Simulation summary

| Compound | Symmetry | Case | Method | Remark | Cell volume per atom [Å^3/atom] | measured |
|---|---|---|---|---|---|---|
| Y4InSnO | Cmcm | - | r²SCAN | - | 25.1 | - |
| Au2S | Pn-3m | spin-unpolarized | r²SCAN+rVV10 | - | 24.1 | Au2S (Pn-3m): volume = 21.09 Å³/atom (diffraction) |
| CuRh2Zn | I-4m2 | - | DFT-LDA | - | 12.7 | - |
| Li4Cu3 | I4/mmm | - | HSE | - | 14.5 | - |
| MnFeSi8 | Cmmm | - | r²SCAN | doubtful | 14.4 | - |
| NbS2 | Cm | - | DFT-LDA | - | 18.1 | - |
| CsYbGeS3 | Cmcm | - | r²SCAN+rVV10 | - | 28.4 | - |
| Ta2NbPd | P4/mmm | - | r²SCAN | - | 17.1 | - |
| CaCu2Sb2 | P4/nmm | - | r²SCAN | - | 21.5 | - |
| ScPdAg | P63/mmc | - | DFT-LDA | - | 16.6 | - |
| BeZnSn2As4 | I-42m | - | HSE | - | 23.7 | - |
| Hf5ZrAuSn | Pmm2 | - | r²SCAN | - | 20.9 | - |
| Ba2ZnSn3 | Fmmm | - | r²SCAN | - | 33.6 | - |
| Cu2PtRuO5 | P2/m | - | r²SCAN | - | 11.3 | - |
| NaLaSe4 | P4/nbm | - | r²SCAN+rVV10 | - | 25.6 | - |
| Sc2TiMgN | P4/mmm | - | r²SCAN+D3(BJ) | - | 16.7 | - |
| ordered PdGa0.5Al0.5 | P21 | - | r²SCAN | - | 14.5 | - |
| SrBON | R3c | - | HSE | - | 12.9 | SrBON (P21/c): volume = 12.76 Å³/atom (diffraction) |
| Ga2AlBP3Sb | P3m1 | -0.75% equibiaxial strain in (0001) | PET-MAD-S 1.6 (machine-learned potential) | - | 19.7 | - |
| SrLa8Co4 | I4/m | - | r²SCAN | - | 31.9 | - |
| Ba2HgAsSb | P21/m | - | BLYP | - | 40.5 | - |
| Li3Tl | Fm-3m | -0.5% equibiaxial strain in (111) | GGA-PBEsol | - | 17.7 | unstrained Li3Tl (Fm-3m): volume = 18.55 Å³/atom (diffraction) |
| TiPtAg | I4mm | - | GGA-PBEsol | - | 15.8 | - |
| ordered Mg0.5Zn0.5Se | R3m | -3.6% equibiaxial strain in (0001) | SevenNet-l3i5 (machine-learned potential) | - | 24.2 | - |
| NiAlIrO6 | P-31c | - | r²SCAN+U | - | 9.9 | - |
| CaMg3Pd4 | P4/mmm | - | r²SCAN | - | 17.1 | - |
| Cs2NaIrF6 | Fm-3m | - | r²SCAN | - | 16.8 | - |
| Sc3Hf4N8 | C2/m | - | r²SCAN | - | 12.1 | - |
| CaMg2Sb2 | C2/m | - | GGA-PBEsol | - | 27.9 | CaMg2Sb2 (P-3m1): volume = 28.51 Å³/atom (diffraction) |
| SrCrO2 | P4/mmm | -1% biaxial strain in the (100) plane | HSE | - | 13.5 | - |
| FeNi6Pt2 | C2/m | - | r²SCAN | - | 11.9 | - |
| Tl2SrZrSe4 | P2/m | - | r²SCAN+rVV10 | - | 28.6 | - |